First-principles data

Within GGA-PBEsol, ordered ScAs0.25P0.75 [Pm-3m] is found to have a bulk modulus K of 102 GPa.
Within r²SCAN, TiMoN2 [Imm2] (-2.4% biaxial strain parallel to (001)) is found to have a ΔE vs. the undeformed cell of 31.38 meV atom⁻¹ and an average in-plane stress (σ_xx + σ_yy)/2 (tensile > 0) of -21.87 GPa.
Within HSE06, CrS [P63/mmc] is found to have a maximum atom-resolved spin moment of 3.102 μ_B. In the lab, CrS (monoclinic, C2/c) shows an ordered moment of 3.4 μB (for Cr, neutron diffraction).
Within r²SCAN, ordered Cd0.5Zn0.5S [I-42d] is found to have a density of 4.51 g/cm^3, a formation energy with respect to competing phases of 8 meV atom⁻¹ and a cohesive energy per atom of 3.00 eV per atom.
MnO(OH) [C2/c] was studied in r2SCAN+U, where its E_form equals -1.63 eV per atom. In the lab, MnO(OH) (monoclinic, P21/c) shows a formation enthalpy of -577 kJ/mol (298 K).
Within LDA, NaLi2As [Fm-3m] is found to have a m_e* of 0.29 mₑ.
NV⁻ in 3C-SiC with back Sn+Sn+Sn at (−0.3, −0.3, −2)% strain was studied in r2SCAN energies of spin-polarised determinants, where its singlet–triplet gap (E_S − E_T) equals 0.17 eV.
fcc Au (under 1.5 GPa) was studied in PET-OMAD-S (machine-learned potential), where its cell volume per atom equals 16.8 Å³ per atom. Experimentally, Au (Fm-3m) at ambient pressure has a volume of 16.96 Å³/atom (diffraction).
Within WC, PbSe [Fm-3m] (under 4 GPa) is found to have an isotropic shear modulus μ (Hill approximation) of 35.32 GPa, an aggregate Young's modulus Y (VRH) of 91.45 GPa, a single-crystal elastic constant C11 of 187.5 GPa, a single-crystal elastic constant C12 of 17.43 GPa, a single-crystal elastic constant C44 of 17.76 GPa and a ν_VRH of 0.294. When PbSe (Fm-3m) at ambient pressure is measured, the shear modulus is 25.3 GPa (300 K, ultrasonic pulse-echo), the C12 is 19.3 GPa (300 K), the C44 is 15.91 GPa (298 K) and the Poisson's ratio is 0.28. When PbSe (clausthalite, Fm-3m) at ambient pressure is measured, the Young's modulus is 66.9 GPa. When PbSe (cubic, Fm-3m) at ambient pressure is measured, the C11 is 117.8 GPa (single crystal, 298 K).
NiBi2 [Pbcm] was studied in GGA-PBEsol, where its magnetization M equals 0.00 Bohr magnetons per atom.
Within r2SCAN+D4, a sheet of Cu2SO4 [Fddd] (2 layers) is found to have a cleaving energy of 0.55 J m⁻².
Within r²SCAN, RbAlSi2O6 [Cc] is found to have an E_form of -3.00 eV per atom.
SrAu2GeS4 [I222] was studied in r2SCAN+rVV10, where its magnetization M equals 0.00 Bohr magnetons per atom.
Within PBEsol+U+V (U and V by linear response), CoMoCl6 [C2] (element: Mo) is found to have a maximum local magnetic moment (PBEsol+U+V) of 2.66 μ_B.
LiNbWO6 [R3] was studied in r²SCAN, where its density equals 6.01 g/cm^3, its formation energy with respect to competing phases equals 12 meV atom⁻¹ and its cohesive energy per atom equals 6.24 eV per atom.
Within GGA-PBEsol, fcc Ca ([001]–[110] shear strain: +3%) is found to have a ⟨d_NN⟩ of 3.816 Å, a minimum first-shell distance around Ca of 3.816 Å and a longest Ca bond length in the first coordination shell of 3.898 Å.
PdAuCuSn2 [P3m1] was studied in r²SCAN, where its E_form equals -0.16 eV per atom.
Within r²SCAN, Ti6BeGe2 [P-62m] is found to have a density of 5.22 g/cm^3.
Within r²SCAN, BaMgGa3 [I-4m2] is found to have a density of 5.20 g/cm^3, a formation energy with respect to competing phases of -2 meV atom⁻¹, a cohesive energy per atom of 2.91 eV per atom and a N(E_F) of 0.37 per eV per atom.
Within r2SCAN+rVV10, Rb2CaSnF6 [Fm-3m] is found to have a magnetization M of 0.00 Bohr magnetons per atom.
Within RPBE, PbZnS2 [P-4m2] (remark: doubtful) is found to have a reciprocal of the direction-averaged inverse hole effective mass of 0.655 mₑ.
Within r²SCAN, HfMoP [P-62m] is found to have a cell volume per atom of 15.6 Å³ per atom.
Mo2CF2 [P-3m1] was studied in vdW-DF-cx, where its density equals 6.55 g/cm^3 and its formation energy with respect to competing phases equals 223 meV atom⁻¹.
Within r²SCAN, V4C2N [C2/m] (NSP calculation) is found to have a density of 5.85 g/cm^3, a cohesive energy per atom of 6.34 eV per atom and a N(E_F) of 0.486 per eV per atom.